The first ionization energy is 6.02 eV for holmium, 6.11 eV for erbium, 6.18 eV for thulium, 6.25 eV for ytterbium, 5.43 eV for lutetium, 6.83 eV for hafnium, 7.55 eV for tantalum, 7.86 eV for tungsten, 7.83 eV for rhenium and 8.44 eV for osmium.